Simulation summary

crystal, space group, system, theory, remark, result, measured
Nb4O7Ta6, No. 123, -, DFT (r2SCAN), -, G 111 GPa; E-modulus 291 GPa, -
AsCsLi4PRb, No. 25, -, DFT-LDA, without LO-TO splitting, ω_max(Γ) 481 cm^-1, -
AsBiO5Sr, No. 2, -, DFT (r2SCAN), -, electronic contribution to the dielectric constant 3.63; ionic permittivity 8.13; refractive index 1.90; birefringence Δn 0.134; optical reflectivity at photon energies below Eg 0.097; electronic polarizability volume 14.1 Å³ per formula unit, -
CoMgRhZr, No. 99, -, DFT (r2SCAN), -, Zr 4d PDOS at EF (states/eV/Zr atom) 0.34; Co 3d PDOS at EF (states/eV/Co atom) 0.18; Rh 4d PDOS at EF (states/eV/Rh atom) 0.36, -
Bi2CaMgSr, No. 36, -, r2SCAN + spin-orbit coupling, -, r2SCAN band gap with spin-orbit coupling 0.11 eV, -
IrSSi, No. 14, -, hybrid DFT (HSE06), -, calculated bandgap 0.61 eV, -
Al7Mg5O16, No. 10, -, r2SCAN+rVV10, -, G 87 GPa; E-modulus 228 GPa, -
CuFeO6Pb2Sr2, No. 30, -, hybrid DFT (HSE06), -, calculated bandgap 2.33 eV, -
O9P3Zn, No. 9, -, DFT (r2SCAN), -, per-axis rms displacement of Zn atoms from equilibrium at 298 K 0.099 Å; per-axis rms displacement of P atoms from equilibrium at 298 K 0.091 Å; per-axis rms displacement of O atoms from equilibrium at 298 K 0.121 Å, -
NbOs3, No. 221, -, hybrid DFT (HSE06), doubtful, elastic stiffness constant C11 573.1 GPa, -
zinc-blende aluminium arsenide, No. 216, Te_As-V_As complex, hybrid DFT (HSE06), the host may rearrange around Te_As–v_As(-1); Te_As–v_As can rearrange into a lower defect; shallow levels aren't counted, lowest stable charge state -1 e, -
disilver telluride, No. 194, -, hybrid DFT (HSE06), -, volume 25.7 Å3/atom, Ag2Te (P21/c): volume = 22.61 Å³/atom (diffraction)